Q: What does DFT (PBEsol) give for Mg₂CoAg (space group P4/mmm, tetragonal)?
A: The lowest ω_opt(Γ) (< 0 if imaginary) is 117.9 cm⁻¹, the directionally averaged linear coefficient of thermal expansion (CTE) at 300 K is 17.78 10⁻⁶/K, the Gruneisen gamma at 300 K is 1.789, the C_p at 300 K is 96.52 J/(mol K) and the S at 298.15 K is 128.44 J/(mol K).

Task: estimate the PBEsol+DMFT result for LaPdGe₂Sn (space group I4mm, tetragonal).
Answer: Sommerfeld coefficient 3.040 mJ/(mol K²)

Task: estimate the DFT (r2SCAN) result for CaY2Pd3 (space group P4/mmm).
Answer: energy above the hull (EAH) 9 meV/atom, E_coh per atom 4.61 eV per atom, density of states at the Fermi level 0.53 per eV per atom, bare Sommerfeld coefficient 7.56 mJ/(mol K²) and ρ_calc 6.87 g/cm³

Q: What does PBEsol+DMFT give for Ti₂Fe₂Ir₂SnAl (space group P4̄m2, tetragonal) (-3% uniaxial strain along [110], other dimensions held)?
A: The Sommerfeld coefficient is 26.912 mJ/(mol K²).

Q: What does DFT (r2SCAN) give for α-quartz SiO₂?
A: The V(300 K) is 12.81 Å3/atom, the density at 300 K is 2.60 g/cm³, the static bulk modulus B_0 is 38 GPa, the bulk modulus B at 0 K is 38 GPa, the bulk modulus B at 300 K is 38 GPa and the isobaric heat capacity at 300 K is 44.4 J/(mol K).
Experiment gives it a volume of 13.03 Å³/atom (diffraction), a density of 2.7 g/cm³ (quartz, 298 K), a bulk modulus of 36.5 GPa (quartz) and a heat capacity of 45 J/(mol K) (quartz, 273 K, approximate value, temperature nominal).

Task: estimate the PBEsol+DMFT result for ScTi₃N₄ (space group Cmmm, orthorhombic).
Answer: Sommerfeld coefficient 8.264 mJ/(mol K²)

Task: estimate the r2SCAN+rVV10 result for Sr2ZnBiP (space group Cmc21).
Answer: energy above the hull (EAH) 35 meV/atom, E_coh per atom 3.29 eV per atom, density of states at the Fermi level 0.006 per eV per atom, bare Sommerfeld coefficient 0.070 mJ/(mol K²), ρ_calc 5.56 g/cm³ and SOC-corrected formation energy -0.951 eV per atom

Task: estimate the PBEsol+DMFT result for CoAu₃Sn₄ (space group P3̄m1, trigonal).
Answer: Sommerfeld coefficient 9.768 mJ/(mol K²)

Task: estimate the PBEsol+DMFT result for TaNbCo2P2 (space group Pmn21).
Answer: Sommerfeld coefficient 13.218 mJ/(mol K²)

Q: What does DFT (r2SCAN) give for ScHf₅ (space group Cm, monoclinic)?
A: The energy above the hull (EAH) is 6 meV/atom, the E_coh per atom is 5.97 eV per atom, the density of states at the Fermi level is 0.64 per eV per atom, the bare Sommerfeld coefficient is 9.00 mJ/(mol K²), the ρ_calc is 11.51 g/cm³ and the SOC-corrected formation energy is -0.002 eV per atom.

Task: estimate the DFT (r2SCAN) result for MnPd₅Au₆ (space group Immm, orthorhombic).
Answer: energy above the hull (EAH) 10 meV/atom, E_coh per atom 3.89 eV per atom, density of states at the Fermi level 0.32 per eV per atom, bare Sommerfeld coefficient 9.1 mJ/(mol K²), ρ_calc 15.12 g/cm³ and SOC-corrected formation energy -0.209 eV per atom

Task: estimate the DFT (r2SCAN) result for ScNi₄B₄ (space group P4₂/nmc, tetragonal).
Answer: energy above the hull (EAH) 48 meV/atom, E_coh per atom 5.71 eV per atom, density of states at the Fermi level 0.59 per eV per atom, bare Sommerfeld coefficient 12.51 mJ/(mol K²) and ρ_calc 6.38 g/cm³